{"formula": "hexagonal MnFeP", "xc": "DFT (r2SCAN)", "calculated bandgap [eV]": 0.00}
{"formula": "hexagonal CaIr2", "sg": "P6_3/mmc", "xc": "DFT (r2SCAN)", "minimum Ir–Ir interatomic distance [Å]": 2.60, "Ca–Ir nearest-neighbor distance [Å]": 3.09}
{"formula": "delafossite AgScO2", "case": "Ag antisite on the Sc site (Ag_{Sc})", "xc": "r2SCAN with HSE06 band edges", "zero-phonon transition energy for hole capture by the q = -2 defect [eV]": 1.94, "classical barrier for nonradiative hole capture in charge state -2 [eV]": 0.20}
{"formula": "Ti3CoIr2", "sg": "Cmmm", "xc": "DFT (r2SCAN)", "density of states at the Fermi energy including spin-orbit interaction [per eV per atom]": 0.44, "atomisation energy per atom including spin-orbit effects [eV/atom]": 6.01}
{"formula": "monoclinic Cs2P2MnSe6", "sg": "P2_1/c", "case": "As replacing Se (As_{Se}) (site 2 of 3), 4.17% As-doped", "xc": "CAM-B3LYP", "calculated largest Eg near the Fermi energy [eV]": 3.902, "calculated energy separation between the highest filled and lowest empty states [eV]": 3.902, "net spin magnetisation per cell [Bohr magnetons]": 19, "maximum site-projected spin moment [Bohr magnetons]": 4.495, "experiment": "undoped Cs2P2MnSe6 (P21/c): band gap = 2.19 eV (powder, 295 K, diffuse reflectance)"}
{"formula": "triclinic V2SiSe5", "sg": "P-1", "xc": "r2SCAN+rVV10", "V/N [Å^3/atom]": 22.9}
{"formula": "tetragonal SrSnP", "sg": "P4/nmm", "xc": "DFT (PBEsol)", "electronic DOS in a window of about ±0.2 eV centered on the Fermi energy [states/eV per atom]": 0.265}
{"formula": "rhombohedral YHf2ZrN4", "sg": "R-3m", "xc": "DFT (PBEsol)", "modulus of rigidity (G) [GPa]": 160, "elastic modulus [GPa]": 395}
{"formula": "full-Heusler Co2FeGe", "case": "As at infinite dilution", "xc": "DFT (r2SCAN)", "remark": "it replaces Ge; with a chemical potential of -0.39 eV for the replaced atom", "heat of solution ΔH_sol from the pure element [eV]": 0.19}
{"formula": "KRu(SO4)2", "sg": "C2/m", "xc": "DFT (r2SCAN)", "hole mass along the a-axis [m₀]": 5.3, "hole effective mass along [010] [m₀]": 7.5}
{"formula": "monoclinic Na3TiV3O8", "sg": "C2/m", "xc": "r2SCAN+U shifted to the HSE06 gap", "calculated blueshift of the absorption onset from the bandgap [eV]": 0.53, "direct optical absorption onset E_onset at 10 μm⁻¹ [eV]": 2.93, "α_dir(589 nm) [per μm]": 0.00, "theoretical maximum power conversion efficiency of a 0.5 μm thick solar cell from direct absorption [%]": 4.9}
{"formula": "gallium phosphide", "case": "Ge interstitial migration, neutral charge state", "xc": "DFT (r2SCAN)", "E_mig for diffusion in three dimensions [eV]": 0.90}
{"formula": "SrLa5Mg6", "sg": "Immm", "xc": "DFT (r2SCAN)", "compression modulus [GPa]": 31}
{"formula": "orthorhombic Ag3NbSe2S2", "sg": "Cmm2", "case": "(110) slab, half a layer of Ag termination above Se, from the bulk band edges", "xc": "r2SCAN+rVV10", "surface ionization energy [eV]": 4.60}
{"formula": "C6H7N3O3", "sg": "P21/c", "xc": "rVV10", "calculated bandgap [eV]": 2.96}
{"formula": "orthorhombic Hf2WO4(PO4)2", "sg": "Pbcn", "xc": "r2SCAN shifted to the HSE06 gap", "direct optical absorption onset E_onset at 1 μm⁻¹ [eV]": 5.56, "calculated blueshift of the absorption onset from the bandgap [eV]": 0.10, "direct optical absorption onset E_onset at 10 μm⁻¹ [eV]": 6.04, "α_dir(589 nm) [per μm]": 0.00, "theoretical maximum power conversion efficiency of a 0.5 μm thick solar cell from direct absorption [%]": 0.0}
{"formula": "V4AlC3 MAX phase", "sg": "P6_3/mmc", "case": "(10-12) slab", "xc": "DFT (r2SCAN)", "work function Φ [eV]": 3.80}
{"formula": "CsCl-type YTl", "sg": "Pm-3m", "xc": "DFT (r2SCAN)", "elastic modulus c11 [GPa]": 73.5, "elastic modulus c12 [GPa]": 54.2, "elastic modulus c44 [GPa]": 34.5}
{"formula": "trigonal KTlS", "sg": "P3m1", "xc": "WC", "hole effective mass (harmonic mean over directions) [m₀]": 1.099}
{"formula": "tetragonal TiTaSi2As2", "sg": "P4mm", "xc": "DFT (r2SCAN)", "reflectance (λ = 450 nm) [%]": 53, "reflectance (λ = 550 nm) [%]": 48, "reflectance (λ = 633 nm) [%]": 47, "reflectance (λ = 650 nm) [%]": 46}
{"formula": "tetragonal NiSiP2", "sg": "P-4m2", "xc": "DFT (r2SCAN)", "compression modulus [GPa]": 118}
{"formula": "monoclinic ScZn11Ga", "sg": "C2/m", "xc": "DFT (r2SCAN)", "elastic modulus c44 [GPa]": 71.8, "elastic modulus c55 [GPa]": 58.4, "elastic modulus c66 [GPa]": 60.1, "elastic modulus c15 [GPa]": -0.9, "elastic modulus c25 [GPa]": -3.0, "elastic modulus c35 [GPa]": 2.3}
{"formula": "PtCoO2", "sg": "R-3m", "xc": "optB86b-vdW", "remark": "doubtful: the average over energy may be far from the value at the Fermi level itself, and can even change the other way", "electronic DOS in a window of about ±0.2 eV centered on the Fermi energy [states/eV per atom]": 0.213}
{"formula": "orthorhombic Ni5Pd2", "sg": "Ibam", "xc": "r2SCAN + SOC", "μ₀M_spin [T]": 0.61}